DFT-r2SCAN run on Dy4GaSbS9 [Aea2] finished: V/N = 21.9 Å^3/atom [lab value: volume 21.73 Å³/atom (293 K, diffraction)]
DFT-r2SCAN run on barium aluminum sulfide BaAl4S7 [Pmn21] finished: formation energy = -1.53 eV/atom
DFT-r2SCAN run on corundum-type indium sulphide finished: V/N = 22.3 Å^3/atom [lab value: volume 21.83 Å³/atom (diffraction)]
r²SCAN+U run on copper tin oxide Cu3SnO5 [C2/c] finished: ρ = 6.11 g/cm3, energy above the lowest-energy combination of other phases = 129 meV atom⁻¹
DFT-HSE06 run on BaCrP2O7(001) slab [P-1], BaO termination above PO2, from the bulk band edges finished: valence band maximum below the vacuum level = 5.03 eV
r²SCAN+U run on francium uranium chloride FrUCl5 [C2/m] finished: abs(m_spin) on U (SOC) = 1.77 μ_B
SevenNet-0 (machine-learned potential) run on Ti-Ta-Cr compound TiTaCr4 [F-43m] (remark: without LO-TO splitting) finished: highest Γ-point phonon frequency = 349 cm⁻¹
DFT-r2SCAN run on SiP [I4mm] finished: ρ = 3.063 g/cm3, average nearest-neighbour interatomic distance = 2.301 Å, a-axis lattice constant = 3.405 Å, unit-cell edge length c = 5.524 Å, avg. NN distance at the Si site (5 neighbors) = 2.421 Å [lab value: SiP (Cmc21): density 2.4 g/cm³ (powder)]
r²SCAN shifted to the HSE06 gap run on sodium gold hydride Na3AuH4 [Pmn21] finished: refractive index n (λ → ∞) = 2.03, clamped-ion dielectric permittivity ε(∞) = 4.12, optical constant n at 589 nm = 2.17, birefringence Δn at long wavelengths = 0.072, birefringence value (Δn) at λ = 589 nm = 0.115, Abbe number Vd = 9.4
DFT-r2SCAN run on Ti-Cr-Mn compound TiCr2Mn [F-43m] finished: m(Ti) = -0.65 μ_B, m(Mn) = 2.28 μ_B
DFT-r2SCAN run on Zr3C2Te [R-3m] finished: formation energy = -0.89 eV/atom
DFT-r2SCAN run on V-Mn-Ni-Pt compound VMnNiPt [Pmmm] finished: vanadium electric field gradient (Vzz) = -1.07 ×10²¹ V/m², V-site field-gradient asymmetry parameter = 0.25, V quadrupolar coupling constant CQ (absolute value) = 1.35 MHz, highest NQR transition frequency for V = 0.287 MHz, manganese electric field gradient (Vzz) = 1.54 ×10²¹ V/m², Mn-site field-gradient asymmetry parameter = 0.20
r²SCAN+rVV10 run on RbGeP [Cm] finished: electron band mass = 0.53 m0
r²SCAN+U+rVV10 run on rubidium lithium chromium chloride Rb2LiCrCl6 [P-3m1] finished: energy above the convex hull = 0.0 meV atom⁻¹, ρ = 3.01 g/cm3
DFT-PBEsol run on AuBi2S3F [P21/m] finished: ρ = 7.944 g/cm3, average nearest-neighbour interatomic distance = 2.558 Å, a-axis lattice constant = 6.794 Å, lattice parameter b = 3.955 Å, unit-cell edge length c = 11.71 Å, lattice angle β of the conventional cell = 104.2 °
r²SCAN+rVV10 with HSE06 band edges run on LaSbS2Br2 [P21/c], O on Br's site, site 4e at 0.34 0.18 0.66, in the growth that favours it most finished: formation energy in the +1 charge state with the Fermi level at the valence band maximum = 1.42 eV, formation energy in the -1 charge state with the Fermi level at the valence band maximum = 2.64 eV